antifluorite Rb2O: calculated and measured properties

### Heat capacity at 300 K
| source | value | notes |
|---|---|---|
| GGA-PBE | 78.84 J/(K mol Rb2O) | calculated |
| GGA-PBEsol | 77.19 J/(K mol Rb2O) | calculated |
| experiment | 74 J/(mol K) | heat capacity, 298.15 K |

### Volume
| source | value | notes |
|---|---|---|
| LDA | 23.26 Å³/atom | calculated |
| GGA-PBE | 27.04 Å³/atom | calculated |
| r²SCAN0 | 25.03 Å³/atom | calculated |
| PBE+D3 | 25.73 Å³/atom | calculated |
| r²SCAN | 25.61 Å³/atom | calculated |
| vdW-DF-cx | 25.25 Å³/atom | calculated |
| WC | 24.96 Å³/atom | calculated |
| r²SCAN+SOC | 25.61 Å³/atom | calculated |
| GGA-PBEsol | 24.97 Å³/atom | calculated |
| HSE06+D3 | 23.99 Å³/atom | calculated |
| optB88-vdW | 25.66 Å³/atom | calculated |
| PBE0 | 25.81 Å³/atom | calculated |
| PET-OMat-S (machine-learned potential) | 27 Å³/atom | calculated |
| HSE06 | 25.9 Å³/atom | calculated |
| experiment | 25.52 Å³/atom | diffraction |

### Cohesive energy
| source | value | notes |
|---|---|---|
| r²SCAN | 2.5 eV/atom | calculated |
| AFQMC | 2.545 eV/atom | calculated |
| AFQMC on cohesion (with the RPA's size correction) | 2.54 eV/atom | calculated |
| GGA-PBE | 2.45 eV/atom | calculated |
| r²SCAN+rVV10 | 2.63 eV/atom | calculated |
| diffusion Monte Carlo on cohesion (with LDA's fixed nodes) | 2.53 eV/atom | calculated |
| diffusion Monte Carlo, on the r²SCAN+rVV10 structure | 2.54 eV/atom | calculated |
| AFQMC, on the r²SCAN+rVV10 structure | 2.54 eV/atom | calculated |
| experiment | 743 kJ/mol, or 2.57 eV per atom | atomization energy of the solid |
| experiment | 179.8 kcal/mol, or 2.599 eV per atom | - |
| experiment | 2.58 eV per atom | heats of formation |